Simulation summary

crystal & symmetry & system & measured & method & result \\
\hline
Y2LaCs3S6 & C2/m, No. 12 & - & - & r2SCAN+rVV10 & isochoric specific heat at 298 K 0.312 J/(g K) \\
ordered Rb1.5Na0.5CeTe3 & C2/m, No. 12 & - & - & r2SCAN+rVV10 & distance to the next valence band 0.00 eV \\
SrLi2GeS4 & I-42m, No. 121 & Sb_Ge defect, under the most favorable growth conditions for the defect & - & r2SCAN with HSE06 band edges & formation energy with Fermi level in mid gap 0.60 eV \\
chalcopyrite GaCuS2 & - & - & - & r2SCAN+rVV10 & energy of formation -0.7 eV/atom \\
AlMoB MAB phase & Cmcm, No. 63 & - & formation enthalpy = -132 kJ/mol (layered orthorhombic AlMoB, ceramic, 298 K, thermal analysis and calorimetry with literature data for MoB and Al) & r²SCAN & energy of formation -0.5 eV/atom \\
Fe3Mn & I4/mmm, No. 139 & - & - & r²SCAN & interband ε2 (0.5 eV) 66; interband ε2 (0.75 eV) 54; interband ε2 (1 eV) 47; interband ε2 (1.25 eV) 46; interband ε2 (1.5 eV) 45; interband ε2 (2 eV) 29 \\
Bi2Sc3Te & P-3m1, No. 164 & - & - & PET-OMAD-S (machine-learned potential) & energy of formation -0.9 eV/atom \\
TiW4Ta & Cmm2, No. 35 & - & - & MACE-MPA-0 (machine-learned potential) & shear modulus (Hill average) 89.16 GPa; Young's modulus (Hill average) 236.5 GPa; Poisson's ratio (Hill average) 0.326; longitudinal speed of sound in a polycrystal 4.624 km/s; transverse speed of sound in a polycrystal 2.349 km/s; elastic Debye temperature 307.8 K \\